Computed values

When tetragonal AuMn₂ (I4/mmm) is calculated with OFR2, the volume per atom is 14.7 Å^3/atom. When it is measured, the volume is 15.76 Å³/atom (diffraction).
When tetragonal titanium orthosilicate (I4̄) (+2% biaxial strain parallel to (001)) is calculated with rigid-ion Morse (force field), the volume per atom is 20.2 Å^3/atom.
We ran PBEsol on CaLaTeSe (P4/mmm) (1 + 1 superlattice) and found that its volume per atom is 29.5 Å^3/atom.
When Cd3Zn2Sn (P4/mmm) is calculated with r2SCAN, the volume per atom is 20.4 Å^3/atom.
When tetragonal AlOsMn (P4/nmm) (-2% [100] uniaxial strain) is calculated with PBEsol, the volume per atom is 12.6 Å^3/atom.
When rhombohedral In₂YTlBr₆ (R3) is calculated with r²SCAN+rVV10, the volume per atom is 35.0 Å^3/atom.
When tetragonal AlInBaTe₄ (P4/nbm) is calculated with r²SCAN+rVV10, the volume per atom is 37.1 Å^3/atom.
When tetragonal Li₆S₂Se (I4/mmm) is calculated with PBEsol+U, the volume per atom is 15.9 Å^3/atom.